HfZrCoSi$_{2}$ (I$\bar{4}$m2) was studied in PBEsol (remark: without LO-TO splitting), where its highest zone-center phonon frequency equals 512 cm⁻¹.
PdAg (Pmmn) was studied in PET-OMAD-S (machine-learned potential), where its bulk modulus equals 150 GPa.
VO2F (Cc) was studied in r2SCAN, where its elastic constant (C44) equals 66.5 GPa, its elastic constant (C55) equals 30.9 GPa, its elastic constant (C66) equals 64.2 GPa, its elastic constant (C15) equals -11.3 GPa, its elastic constant (C25) equals -0.6 GPa and its elastic constant (C35) equals -13.7 GPa.
Within GW (G0W0@r2SCAN), Lu3TaO7 (P-1) is found to have a calculated band gap of 5.74 eV.
Within rigid-ion Morse (force field), Mg$_{6}$GeO$_{8}$ (Fm$\bar{3}$m) (-0.8% biaxial strain in the (001) plane) is found to have an energy relative to the unstrained cell of 1.091 meV/atom and a mean in-plane stress, positive in tension of -2.194 GPa.
Within PBEsol+DMFT at 600 K with no U on the anions, paramagnetic, at long wavelengths, Mg$_{3}$Mn$_{5}$O$_{4}$(BO$_{3}$)$_{4}$ (P1) is found to have a long-wave refractive index by DMFT of 1.96.
Within HSE06+SOC, p-type carriers in Ca$_{2}$ZrTiO$_{6}$ (P2$_{1}$/c) is found to have a Seebeck coefficient at 300 K (doping 1e+18 per cm³) of 660 μV/K, a Seebeck coefficient at 300 K (doping 1e+19 per cm³) of 464 μV/K, a Seebeck coefficient at 300 K (doping 1e+20 per cm³) of 283 μV/K and a Seebeck coefficient at 300 K (doping 1e+21 per cm³) of 160 μV/K.
Within HSE06, Pd$_{2}$TeO$_{6}$ (P4$_{2}$/mnm) is found to have a calculated band gap with spin-orbit coupling of 0.00 eV.
Within PBEsol, the (11-20) surface of CdAl4As4Se (R3m) (8.1 Å film) is found to have a surface electron affinity of 4.18 eV.
Y$_{2}$CdGe$_{2}$(310) (P4/mbm) was studied in r2SCAN, where its surface energy equals 1.13 J/m².
In experiments on BiFeO3 (R3c), the density is 8.37 g/cm³. Within r2SCAN+U, BiFeO$_{3}$ (P4mm) is found to have a density of 7.83 g/cm³ and an energy above competing phases of 19 meV/atom.
Within r2SCAN, NiSbP (P2$_{1}$3) is found to have a plasma frequency of 2.05 eV, a rms Fermi velocity of 3.28 ×10⁵ m/s and a resistivity times mean free path of 41.7 ×10⁻¹⁶ Ω m².
Within r2SCAN, CaRh$_{2}$Ga$_{2}$ (P4/nmm) is found to have a colour CIELAB (L*) of 82, a colour CIELAB (a*) of 2, a colour CIELAB (b*) of 3 and a colour CIELAB (C*) of 4.
Conduction electrons in Ag$_{3}$Bi$_{3}$SnSe$_{8}$ (R$\bar{3}$m) was studied in HSE06+SOC, where its Seebeck coefficient at 300 K (doping 1e+18 per cm³) equals -431 μV/K, its Seebeck coefficient at 300 K (doping 1e+19 per cm³) equals -239 μV/K, its Seebeck coefficient at 300 K (doping 1e+20 per cm³) equals -112 μV/K and its Seebeck coefficient at 300 K (doping 1e+21 per cm³) equals -25 μV/K.
FeCo$_{4}$Al (C2/m) was studied in r2SCAN, where its log moment slope with log volume equals 0.50 and its hydrostatic bulk modulus equals 181 GPa.
Cu3TaSe3S (R3m) was studied in r2SCAN, where its strongest Raman line equals 259 cm-1, its strongest Raman line percent of area equals 41, its strongest Raman line efficiency equals 1600 ×10⁻⁹ per cm per sr, its total Raman efficiency equals 4000 ×10⁻⁹ per cm per sr and its mean electronic permittivity equals 6.40.
Within r2SCAN, Eu$_{3}$Cu$_{2}$Zn$_{2}$P$_{4}$ (P$\bar{3}$m1) is found to have an interband ε2 (3 eV) of 11 and an interband ε2 (5 eV) of 9.1.
Within r2SCAN, Li$_{6}$Zn$_{3}$(BO$_{3}$)$_{4}$ (P$\bar{1}$) is found to have a formation energy of -2.31 eV per atom.
La$_{2}$Pt$_{4}$InGe$_{3}$ (P$\bar{4}$m2) was studied in r2SCAN, where its electrons per atom (filled shells, In 5s) equals 1.1, its band centre from the Fermi level (filled shells, In 5s) equals -6.14 eV, its electrons per atom (filled shells, In 5p) equals 2.0, its band centre from the Fermi level (filled shells, In 5p) equals -3.53 eV, its electrons per atom (filled shells, Ge 4s) equals 1.4 and its band centre from the Fermi level (filled shells, Ge 4s) equals -9.21 eV.
Within r2SCAN, V$_{2}$RuB$_{2}$ (Cmmm) is found to have a field gradient Vzz (V) of 0.75 ×10²¹ V/m², a field gradient's asymmetry (V) of 0.48, a quadrupole coupling size (V) of 0.947 MHz, a highest NQR line (V) of 0.198 MHz, a field gradient Vzz (Ru) of -2.90 ×10²¹ V/m² and a field gradient's asymmetry (Ru) of 0.88.
Within r2SCAN+rVV10, a-Sb$_{0.35}$Te$_{0.3}$Se$_{0.35}$ (remark: a learned potential made the glass) is found to have a harmonic heat capacity (500 K) of 0.227 J/(g K) and a harmonic heat capacity (600 K) of 0.228 J/(g K).
C6H14Fe2N4O4S2 (P-1) was studied in HSE06+D3, where its calculated smallest direct gap equals 2.558 eV and its hole mass (harmonic mean over directions) equals 4.592 m_e.
Within r2SCAN, Ca$_{5}$Pd$_{4}$Pt (P4/mmm) is found to have an absorption of a small sphere in water (400 to 700 nm) of 37 μm²/μm³ and an absorption of a small sphere in water (700 to 1350 nm) of 3.7 μm²/μm³.
the cubic ZrO$_{2}$(110)/HfO$_{2}$(011) [Pbca] heterojunction was studied in r2SCAN+rVV10 with HSE06 band edges, where its valence offset (film less substrate) equals 0.697 eV and its conduction offset (film less substrate) equals -0.317 eV.
CaAu$_{3}$Ge (I4mm) was studied in r2SCAN, where its unscreened plasma energy of free electrons equals 5.70 eV, its lowest plasmon equals 10.58 eV, its plasmonic quality −ε1/ε2 at 633 nm equals 0.38, its sunlight absorbed by an opaque piece equals 36 %, its daylight through a 10 nm film equals 27 % and its width of hyperbolic range equals 0.00 eV.
BaIn$_{2}$O$_{4}$ (P2$_{1}$/m) was studied in r2SCAN, where its elastic constant (C44) equals 28.9 GPa, its elastic constant (C55) equals 25.8 GPa, its elastic constant (C66) equals 52.1 GPa, its elastic constant (C15) equals 0.2 GPa, its elastic constant (C25) equals -1.6 GPa and its elastic constant (C35) equals 0.8 GPa.
Ca$_{3}$PI$_{3}$ (P2$_{1}$/m) was studied in r2SCAN+rVV10, where its electrons per atom (filled shells, P 3p) equals 5.0, its band centre from the valence band top (filled shells, P 3p) equals -0.60 eV, its electrons per atom (filled shells, I 5p) equals 5.7 and its band centre from the valence band top (filled shells, I 5p) equals -2.70 eV.
Holes in InPO4 (Pnma) was studied in r2SCAN+SOC, where its Seebeck coefficient at 300 K (doping 1e+18 per cm³) equals 719 μV/K, its Seebeck coefficient at 300 K (doping 1e+19 per cm³) equals 521 μV/K, its Seebeck coefficient at 300 K (doping 1e+20 per cm³) equals 324 μV/K and its Seebeck coefficient at 300 K (doping 1e+21 per cm³) equals 139 μV/K.
Within r2SCAN, BaRuZn$_{2}$Ga(001) (P4/mmm) (a half layer of BaGa termination above RuZn$_{2}$) is found to have a tensile surface stress averaged over directions of 1.2 N/m.
Experimentally, unstrained MgO (Fm-3m) has a = 4.208 Å and a density of 3.58 g/cm³ (Irtran 5). MgO (+1% uniaxial strain along [111]) was studied in r2SCAN, where its lattice constant a equals 4.205 Å, its density equals 3.601 g/cm³, its mean distance to the nearest neighbour equals 2.103 Å, its shortest distance from Mg to its first shell of neighbours equals 2.103 Å, its longest distance from Mg to its first shell of neighbours equals 2.103 Å and its mean transverse strain equals -0.138 %.
Measurements on unstrained InP (zincblende, F-43m) find a band gap of 1.34 eV (300 K, direct). InP (+2% biaxial strain in the (110) plane, other dimensions held) was studied in HSE06, where its calculated smallest direct gap equals 1.041 eV, its energy relative to the unstrained cell equals 10.20 meV/atom and its mean in-plane stress, positive in tension equals 3.047 GPa.
Within r2SCAN+rVV10 with HSE06 band edges, the PtSeS/W$_{0.5}$Mo$_{0.5}$S$_{2}$ vdW heterojunction is found to have an electron barrier from the lower sheet into the upper of -0.589 eV.